| Crystal | Symmetry | System | Method | Mean atomic volume [Å³ per atom] | measured |
|---|---|---|---|---|---|
| Ca$_2$Ir$_3$AuGe$_4$ | P$\bar{4}$m2 | - | r2SCAN meta-GGA | 18.5 | - |
| indium sesquiselenide | R$\bar{3}$ | - | r²SCAN+rVV10 | 26.1 | In2Se3 (R-3m): volume 27.85 Å³/atom (diffraction) |
| Mg$_2$Al$_2$Te$_4$Se | P$\bar{3}$m1 | +1% uniaxial strain along [1-100] | vdW-DF | 31.1 | - |
| Sc$_4$AsTe$_3$ | Cmmm | - | GGA-PBEsol | 23.4 | - |
| Cs$_3$RbN$_6$I$_2$ | P4 | - | GGA-PBEsol | 28.3 | - |
| tungsten hemiboride | I4/mcm | - | r2SCAN meta-GGA | 12.3 | volume 12.26 Å³/atom (diffraction) |
| Pd$_2$PtCo$_5$ | Cmmm | - | PET-OMat-S (machine-learned potential) | 12.8 | - |
| In$_4$GaN$_3$As$_2$ | R3m | - | N12 | 18.9 | - |
| SrCuMnSe$_3$ | Cmcm | - | MACE-MPA-0 (machine-learned potential) | 22.1 | - |
| Mn$_2$FeGe | P4/mmm | - | MACE-MPA-0 (machine-learned potential) | 12.2 | - |
| GaSnO3 | P-31m | - | r2SCAN meta-GGA | 14.7 | - |
| ScCoTiSi2 | C2/m | - | MACE-MPA-0 (machine-learned potential) | 14.8 | - |
| calcium silicon nitride | I$\bar{4}$2d | - | LAK | 12.1 | CaSiN2 (Pbca): volume 12.11 Å³/atom (150 K, diffraction) |
| CaZn$_3$Au$_4$ | P4/mmm | - | GGA-PBEsol | 17.1 | - |
| Rb$_4$Ce$_3$VS$_8$ | R$\bar{3}$m | - | r²SCAN+rVV10 | 27.4 | - |
| K$_2$HBO$_2$ | Cmc2$_1$ | - | r2SCAN meta-GGA | 15.2 | - |